Calculated properties

[r²SCAN] Pt3V on amorphous ZrO2 (remark: a learned potential made the glass; this method failed a lab check: effective work function on HfO₂): metal gate effective work function = 4.699 eV
[RPA on RPBE's orbitals, for r2SCAN+D4's lowest face] BiSe in R3m: surface formation energy calculated within the random-phase approximation (RPA) = 0.18 J/m2
[r2SCAN + spin-orbit coupling] Rb2C2O4 in Pbam, holes (remark: The holes are so heavy that they may hop rather than move in bands, which the calculation assumes): Seebeck coefficient at 600 K and a carrier concentration of 1e+18 cm⁻³ = 812 μV K⁻¹, Seebeck coefficient at 600 K and a carrier concentration of 1e+19 cm⁻³ = 613 μV K⁻¹, Seebeck coefficient at 600 K and a carrier concentration of 1e+20 cm⁻³ = 415 μV K⁻¹, Seebeck coefficient at 600 K and a carrier concentration of 1e+21 cm⁻³ = 217 μV K⁻¹
[r²SCAN] Pd4Sr2P3 in I-4m2 (remark: metallic, and in good metals electrons carry most of the heat): Pugh's ratio B/G = 2.49, longitudinal sound velocity vL = 4.90 km/s, transverse sound velocity = 2.51 km/s, average speed of sound = 2.81 km/s, Debye temperature θD = 313 K, minimum lattice thermal conductivity κ_min = 0.77 W m-1 K-1
[r²SCAN] Na2LuWO4(PO4) in Ibca: electron band mass = 4.20 mₑ
[HSE06] InCuPt2 in Cmmm (remark: doubtful: it includes the strain energy of another functional's geometry): formation energy per atom = -0.46 eV/atom
[r²SCAN] ZrBa2O2Se2 in I4/mmm: harmonic average of the effective mass of holes over crystal directions = 0.454 mₑ, polycrystalline shear modulus in the Voigt-Reuss-Hill approximation = 42.57 GPa, modulus of elasticity (Hill average) = 106.1 GPa, single-crystal elastic constant C11 = 156.6 GPa, single-crystal elastic constant C12 = 85.91 GPa
[r²SCAN] MgCd3Se4O12 in P-1: elastic stiffness C24 = -0.4 GPa, elastic stiffness C25 = 1.6 GPa, elastic stiffness C26 = 4.9 GPa, elastic stiffness C34 = 4.0 GPa, elastic stiffness C35 = -1.2 GPa, elastic stiffness C36 = 5.4 GPa
[r²SCAN] SnTi2Hf in Pmmm: intrinsic resistivity at 300 K = 50.7 μΩ-cm
[r²SCAN] Ag2PtY5 in Pbam: imaginary part of the interband dielectric function at 3 eV = 8.2, imaginary part of the interband dielectric function at 5 eV = 6.0
[r²SCAN] BaAuMg2Si in I4mm: electronic density of states near the Fermi level (within about 0.2 eV) = 0.380 states/eV per atom, orientationally averaged unscreened plasma frequency = 4.168 eV, intraband plasma frequency ωp (E ∥ ab) = 3.791 eV, c-axis Drude plasma frequency = 4.836 eV, orientationally averaged ρλ figure of merit = 19.07 10⁻¹⁶ Ω m², product of resistivity and electron mean free path in the ab plane = 20.41 10⁻¹⁶ Ω m²
[r2SCAN+U and HSE06] MnP2O7 in P-1: highest polar longitudinal optical phonon frequency = 1238 cm⁻¹
[G0W0+BSE] NiCs2TeO6 in P-3m1, under 16 GPa: first bright exciton energy EX = 3.266 eV
[revTPSS] α-Bi2Mg3 in P-3m1: a = 4.674 angstrom, lattice constant c = 7.346 angstrom [expt.: a = 4.654, c = 7.388 Å (synchrotron powder XRD)]
[r²SCAN] Zn3SeS2 in Cc, (010) surface, ending in Zn2SeS over Zn2S2: mean tensile surface stress (τ11 + τ22)/2 = 0.3 N/m
[PET-OMat-S (machine-learned potential)] V2WN in C2/m: min. optical phonon freq. at Γ (imag. as negative) = 169.4 cm⁻¹